Calculated properties

Task: estimate the r²SCAN+U+rVV10 result for Fe2TiI6 in C2/m.
Answer: net magnetization 0.0 μB per atom

Task: estimate the GW (G0W0 from r²SCAN) result for Ir₂Se₂BrCl in P2/m, no. 10 (start: r²SCAN).
Answer: calculated band gap Eg 1.9 eV

Q: What does r2SCAN give for MoW₂NbC₄ in Pmm2, no. 25 (at 5 GPa)?
A: The electronic density of states near the Fermi level (within about 0.2 eV) is 0.340 states/eV per atom.

Q: What does Boltzmann equation in r²SCAN give for CoPS in Pmn2₁, no. 31 (temperature: 300)?
A: The orientationally averaged κ_lat at room temperature from r2SCAN is 64.9 W/mK.

As measured, unstrained BN (F-43m) has a volume of 5.91 Å³/atom (diffraction).
Task: estimate the GFN1-xTB (tight binding) result for BN in Fmm2, no. 42 (biaxially strained by -1% in the (010) plane).
Answer: volume per atom 9 A^3/atom

Task: estimate the r2SCAN result for Sr2PbCu2O5 in Cm.
Answer: net magnetization 0.0 μB per atom

Task: estimate the PET-OMat-S (machine-learned potential) result for ZrRu₃ in Pm3̄m, no. 221.
Answer: Hill-averaged shear modulus GH 79.75 GPa, modulus of elasticity (Hill average) 212.4 GPa, second-order elastic constant C11 288.9 GPa, second-order elastic constant C12 171.5 GPa, second-order elastic constant C44 97.89 GPa and Poisson's ratio (Voigt–Reuss–Hill average) 0.332

Task: estimate the r²SCAN, of the electrons alone, at long wavelengths result for UO₂(SO₄) in P4₂/m, no. 84.
Answer: index of refraction (n) 1.696 and Δn 0.090

Task: estimate the PBEsol result for Li₃In₂ in R3̄m, no. 166 (+4.5% shear deformation between [11̄00] and [0001]).
Answer: electrical resistivity at 300 K 12 micro-ohm cm

Task: estimate the LDA result for a freestanding sheet of H₄MgCdO₄.
Answer: IP 4.4 eV

Experiment gives Tl2Cu2SnS4 (Ibam) a volume of 22.58 Å³/atom (175 K, diffraction).
Q: What does HSEsol give for Tl2Cu2SnS4 in C222?
A: The volume per atom is 22 A^3/atom.

Q: What does r2SCAN give for hexagonal Li₃P in P6₃/mmc, no. 194?
A: The net magnetization is 0.0 μB per atom.